DFT results

[r2SCAN+rVV10] C10H8CuN2O6PV (#2): energy above hull (E_hull) = 204 meV per atom, E_coh = 5.32 eV/atom, ρ_calc = 2.18 g/cc
[r2SCAN+rVV10 with HSE06 band edges] Cu2HgSiTe3S (Cm), Al on Si's site: (0/−1) defect level above the top of the valence band = 0.02 eV, (0/−1) defect level below the bottom of the conduction band = 0.77 eV
[DD-RSH-CAM] corundum-type In2O3 (#167), Mg_In center (remark: further charges may be stable): (0/−1) defect level above the top of the valence band = 1.83 eV, (0/−1) defect level below the bottom of the conduction band = 1.87 eV
[hybrid DFT (HSE06)] HfNi5 (Cmmm): lowest Γ-point phonon frequency excluding acoustic modes (imaginary reported as negative) = 123.7 cm-1
[DFT (r2SCAN)] YAuZn2Ge (#107): average volume per atom = 18.7 Å³/atom
[r2SCAN+D3, Reuss's bound, as under hydrostatic pressure] Ca(OH)2 (#164): bulk elastic modulus = 39 GPa; vs measured: bulk modulus = 31.6 GPa (single crystal, Brillouin scattering)
[DFT (r2SCAN)] RbN (#11) (remark: the magnetic order is undecided): maximum atomic magnetic moment μ_max = 0.16 μB, μ_0M_s = 0.00 T, spin polarization ratio at the Fermi energy (absolute value) = 0.00 %, energy change from FM to the most stable non-FM ordering = -3 meV per magnetic atom
[DFT (r2SCAN)] Ni8AlGe3 (#6), (001) slab, NM calculation: surface energy = 1.66 J/m^2
[revPBE+D3] spinel MnFe2O4 (Fd-3m) (remark: D3 may have made this false): spin moment per Mn atom = 3.11 μB, spin moment per Fe atom = 3.62 μB; vs measured: ordered moment = 4.6 μB (spinel, powder, for Mn, 4.2 K, mean over tetrahedral A site, about 81% Mn, rest Fe, neutron diffraction), ordered moment = 4.6 μB (spinel, for Fe, 4.2 K, octahedral B site, neutron diffraction)
[r2SCAN+rVV10] ordered W0.5Mo0.5SeS (#164), temperature: 600 K: κ_L = 29 W/(m·K), κ_lat without phonon-isotope scattering = 31 W/(m·K), phonon thermal conductivity for a grain size of 100 nm = 15 W/(m·K), phonon thermal diffusivity D_ph = 14 mm²/s, C_V per unit volume = 2.07 MJ/(m³ K), anharmonic phonon linewidth as a percentage of phonon frequency (weighted by heat capacity) = 0.50
[DFT (r2SCAN)] RbYSeTe (#160): directionally averaged hole effective mass (harmonic mean) = 0.430 m_0
[DFT (r2SCAN)] LuRu3B2 (#191): number of electrons in occupied 2p states per B atom = 2.4, centre of gravity of the occupied B 2p states with respect to the Fermi energy = -4.00 eV
[Boltzmann equation in PET-OMAD, on a structure that the potential relaxed and DFT didn't] PtHf11S24 (#162), temperature: 300: isotropic average of the lattice thermal conductivity κ_l at 300 K from MLP-based BTE calculations = 2.32 W/(m·K), lattice contribution to the thermal conductivity at 300 K, maximum over all directions (Boltzmann transport, machine-learnt potential) = 2.99 W/(m·K), smallest eigenvalue of κ_lat (ML potential, phonon BTE, T = 300 K) = 0.98 W/(m·K), κ_L,max/κ_L,min at 300 K (MLIP, BTE) = 3.04, average lattice thermal conductivity without isotope scattering at 300 K from the Boltzmann transport equation with a machine-learned interatomic potential = 2.33 W/(m·K), avg. phonon linewidth/frequency (300 K, BTE, ML potential) = 3.80 %
[r2SCAN+rVV10 with HSE06 band edges] In2TeSe4 (#87), V_Te center, at the defect's most favorable μ limit: defect formation energy at mid-gap = 1.23 eV
[DFT (r2SCAN)] La3CS2 (#70), (111) slab, LaS-terminated, with S beneath: surface energy = 1.21 J/m^2
[r2SCAN+rVV10] MgSb2Se4 (#12), temperature: 600 K: lattice thermal conductivity along the b axis = 1.9 W/(m·K)
[r2SCAN and r2SCAN+rVV10] Mg3Ga2Se6 (#146) (remark: signs depend on the cell's orientation): electronic term of the EO tensor element r11 = -2.16 pm/V, electronic term of the EO tensor element r33 = -2.11 pm/V, electronic term of the EO tensor element r51 = 0.55 pm/V, electronic term of the EO tensor element r13 = 0.55 pm/V, electronic term of the EO tensor element r41 = 0.00 pm/V, electronic term of the EO tensor element r22 = 0.00 pm/V
[HSE06 + SOC] Cu2CdGeTe4 (I-42m): σ/τ at zero doping and T = 300 K = 0.00012 ×10¹⁸ per Ω m s, σ/τ at zero doping and T = 600 K = 0.038 ×10¹⁸ per Ω m s, σ/τ at zero doping and T = 900 K = 0.34 ×10¹⁸ per Ω m s
[HSE03] Nb2Sn3 (Cmce): theoretical band gap = 0.00 eV
[r2SCAN+rVV10 with HSE06 band edges] ordered W0.5Mo0.5S2 (#164), Yb_W center (remark: further charges may be stable): number of singly occupied orbitals in the 0 charge state = 2, number of singly occupied orbitals in the -1 charge state = 1, number of singly occupied orbitals in the -2 charge state = 0.00
[SCAN+rVV10] TiTaCr4 (#216), (110) plane strained biaxially by -2%: theoretical band gap = 0.00 eV
[r2SCAN+rVV10 with HSE06 band edges] ordered Cd0.5Zn0.5Te (#8), V_Cd center, Wyckoff position 2a at (0.24, 0, 0.91), chemical potentials most favourable to the defect (remark: further charges may be stable): formation energy E_f of the defect with charge +3 for a Fermi level at the top of the valence band = 2.22 eV, formation energy E_f of the defect with charge +2 for a Fermi level at the top of the valence band = 1.80 eV, formation energy E_f of the defect with charge 0 for a Fermi level at the top of the valence band = 1.59 eV, formation energy E_f of the defect with charge -1 for a Fermi level at the top of the valence band = 1.74 eV, formation energy E_f of the defect with charge -2 for a Fermi level at the top of the valence band = 2.47 eV
[DFT (r2SCAN)] ZrSn2 (P6222): shear modulus = 65.5 GPa, Young's modulus = 161 GPa, ν = 0.23, ρ_calc = 8.00 g/cc, modulus of hydrostatic compression = 96.8 GPa, universal elastic anisotropy (A_U) = 0.38
[PBEsol+SOC] ScPt2Zn2 (#123), at the lattice parameters of LaPt2Zn2: theoretical band gap = 0.00 eV